First-principles data

ZrCaGeO5 in P-1 by r2SCAN => most intense Raman peak 504 cm-1, area percentage of the strongest Raman peak 15, Raman scattering efficiency of the most intense mode 55 ×10⁻⁹ per cm per sr, total Raman scattering efficiency S 380 ×10⁻⁹ per cm per sr, average electronic dielectric constant 3.64
SnGeTe2 in Pmc21 by r²SCAN+rVV10 => bulk modulus 25 GPa
chalcopyrite magnesium germanium phosphide, +1.6% uniaxial strain along [001] by PBEsol => lowest zone-center optical phonon frequency (negative if imaginary) 98.84 cm-1, relative permittivity εr (electronic contribution, averaged over directions) 9.777, directionally averaged long-wavelength refractive index 3.127
Sn2CuSrSe4 in Cmcm by r²SCAN+rVV10 => plasma frequency ωp 2.42 eV, Fermi velocity vF (rms) 4.43 ×10⁵ m/s, ρλ 39.4 ×10⁻¹⁶ Ω m², ωp,min 1.95 eV, ħω_p (max) 3.10 eV, resistivity–mean free path product along the best axis 24.5 ×10⁻¹⁶ Ω m²
BaAl(BO3)F2 (BABF) in P6_3/m, conduction-band electrons by HSE06+SOC => thermopower at 300 K for a doping level of 1e+18 cm⁻³ -392 μV K⁻¹, thermopower at 300 K for a doping level of 1e+19 cm⁻³ -202 μV K⁻¹, thermopower at 300 K for a doping level of 1e+20 cm⁻³ -59 μV K⁻¹
Sn3In4O12 (01-1) in P1, O-terminated, with O, 2 O and O beneath, from the bulk band edges by r2SCAN => surface ionization energy 7.20 eV
InNaGeSe4 in I-4 by r²SCAN+rVV10 => DOS effective mass md* of the conduction band 0.29 m_e, CB effective density of states at 300 K 3.9e+18 cm^-3, spacing of the two lowest CBs 1.08 eV, hole mass 1.6 m_e, m*_DOS,h 2.9 m_e, hole effective density of states (Nv) at 300 K 1.3e+20 cm^-3
VSbO2F6 in P-1, conduction-band electrons by r²SCAN+SOC (remark: The electrons are so heavy that they may hop rather than move in bands, which the calculation assumes) => thermopower at 300 K for a doping level of 1e+18 cm⁻³ -769 μV K⁻¹, thermopower at 300 K for a doping level of 1e+19 cm⁻³ -570 μV K⁻¹, thermopower at 300 K for a doping level of 1e+20 cm⁻³ -371 μV K⁻¹, thermopower at 300 K for a doping level of 1e+21 cm⁻³ -165 μV K⁻¹
P21/m HfS3(001) on Pnma K2SO4(010) by r²SCAN+rVV10 => work per unit area to separate the interface into two free surfaces 0.27 J/m², shortest distance across the interface 3.06 angstrom, interface dipole (ID) -0.07 eV
CsBa2NpI8 in P2/m by r²SCAN+U => magnitude of the Ba quadrupole coupling constant 25.7 MHz, frequency of the uppermost Ba NQR line 13.4 MHz
TiRbSe2S in P-1 by r²SCAN+rVV10 => mh at 19° to the (001) plane normal 0.45 m_e, hole effective mass at 13° from the b axis 1.0 m_e, effective hole mass 22° away from the [11−1] direction 7.6 m_e
ZnFeMn4N2 in P-6m2 by r2SCAN => number of electrons in occupied 3d states per Mn atom 5.5, centroid of the occupied Mn 3d PDOS (EF = 0) -3.13 eV, number of electrons in occupied 3d states per Fe atom 6.6, centroid of the occupied Fe 3d PDOS (EF = 0) -2.84 eV, number of electrons in occupied 3d states per Zn atom 10, centroid of the occupied Zn 3d PDOS (EF = 0) -7.60 eV
GaMn6Ge in P-6m2 by r2SCAN => total magnetic moment per atom 2.63 Bohr magnetons per atom
Zn4AuCa5 in P4/mmm by r2SCAN => L* value 75, color coordinate a* 0.00, CIELAB b* (+ yellow, − blue) -1, chroma C* 1
rock-salt ZrC in Fm-3m by B3LYP => TD 715 K [lab value: Debye temperature = 700 K (from elastic constants, per gram-atom basis, average or preferred value)]
CdCu2Rb3Cl9 in P-3m1 by r²SCAN+rVV10 => distance between the nearest copper and chlorine atoms 2.41 angstrom, distance between the nearest cadmium and chlorine atoms 2.58 angstrom, distance between the nearest rubidium and chlorine atoms 3.46 angstrom
Li2CeP2 in P-3m1, at 600 K by r2SCAN => phonon thermal conductivity (κph) 4.4 W/(m K), κL (isotopically pure) 4.4 W/(m K), κph with boundary scattering for 100 nm grains 2.9 W/(m K), lattice thermal diffusivity αL 2.2 mm²/s, CV per unit volume 2.02 MJ/(m³ K), heat-capacity-weighted anharmonic phonon linewidth as a percentage of frequency 3.0
V2BiYO8 in I-4m2 by r2SCAN (remark: signs depend on the cell's orientation) => purely electronic Pockels coefficient r13 -0.61 pm/V, purely electronic Pockels coefficient r51 -0.48 pm/V
CrB-type YGe in Cmcm by LDA (VWN) => DOS near EF (about ±0.2 eV) 0.513 states/eV per atom, mean Fermi speed 4.628 10⁵ m/s
skutterudite iridium triarsenide by MS2 => cell volume per atom 18.8 Å^3/atom [lab value: volume = 18.97 Å³/atom (diffraction)]
MnVSbO6 in Pbcn, (001) surface, ending in O over O and O by r²SCAN+U => out-of-plane displacement of outer oxygen atoms (positive away from the slab centre) 0.01 angstrom
CsRb4P4 in C2/m by HSE06 => largest magnitude of the magnetisation integrated over one P-centred atomic sphere 0.11 μB
AlGaSc2C in P4/mmm by r2SCAN => average Sc Bader charge 1.55 e, average Ga Bader charge -1.79 e, average Al Bader charge 1.57 e, average C Bader charge -2.88 e
Bi4Zn3Ca2 in Cmce by r²SCAN+rVV10 => unscreened plasma energy of the conduction electrons 3.14 eV, smallest principal value of unscreened ħω_p 1.64 eV, lowest volume plasmon energy Ep 12.68 eV, total solar absorptance of an opaque surface 43 %, T_vis of a 10 nm film 14 %, energy width ΔE of the hyperbolic window 0.00 eV
E-phase NiTiSi, neutral titanium vacancy defect, 24-atom cell by PBEsol => DOS near EF (about ±0.4 eV) 0.686 states/eV per atom
Sr4SbAsO in I4mm, arsenic vacancy defect by r²SCAN+rVV10 with HSE06 band edges => zero-phonon line (ZPL) for electron capture at q = +2 0.88 eV, relaxation energy for electron capture in charge state +2 0.38 eV, average phonon energy for electron capture in charge state +2 22 meV, lower bound on the electron–phonon coupling strength (Huang–Rhys S) for electron capture at defect charge +2 17.3, classical electron capture barrier for charge state +2 0.17 eV, PL peak position for radiative electron capture by the +2 charge state 0.50 eV
BaGaAlTe4 in P4/nbm, (210) surface, ending in BaTe (out of BaGaAlTe2) over Te, GaAlTe (out of BaGaAlTe2) and Te, from the bulk band edges by HSE06 => surface electron affinity (EA) 2.99 eV
AuOCl in R-3 by r2SCAN => electric field gradient (EFG) Vzz at oxygen nuclei -11.8 ×10²¹ V/m², O-site field-gradient asymmetry parameter 0.31, magnitude of the O quadrupole coupling constant 7.31 MHz, frequency of the uppermost O NQR line 2.15 MHz, electric field gradient (EFG) Vzz at chlorine nuclei 30.7 ×10²¹ V/m², Cl-site field-gradient asymmetry parameter 0.06
amorphous Ta0.5Ti0.4Bi0.1O2.2 by r²SCAN+rVV10 (remark: a learned potential made the glass) => specific heat capacity in the harmonic approximation at 100 K 0.149 J/g·K, specific heat capacity in the harmonic approximation at 150 K 0.222 J/g·K, specific heat capacity in the harmonic approximation at 200 K 0.280 J/g·K, specific heat capacity in the harmonic approximation at 250 K 0.324 J/g·K, specific heat capacity in the harmonic approximation at 300 K 0.356 J/g·K, specific heat capacity in the harmonic approximation at 400 K 0.399 J/g·K
hexagonal NiTlF3 by r²SCAN+U => rms thermal displacement of Tl atoms parallel to c at 298 K 0.133 angstrom, √⟨u_⊥c²⟩ of Tl at 298 K 0.122 angstrom, rms thermal displacement of Ni atoms parallel to c at 298 K 0.077 angstrom, √⟨u_⊥c²⟩ of Ni at 298 K 0.082 angstrom, rms thermal displacement of F atoms parallel to c at 298 K 0.113 angstrom, √⟨u_⊥c²⟩ of F at 298 K 0.116 angstrom
alpha-carbon tetrafluoride by HSE06 => calculated energy gap 11.71 eV
NiIr2Zn in C2/m by r2SCAN => volume-normalized absorption cross section of a small nanosphere in water (400–700 nm) 14 μm²/μm³, volume-normalized absorption cross section of a small nanosphere in water (700–1350 nm) 3.3 μm²/μm³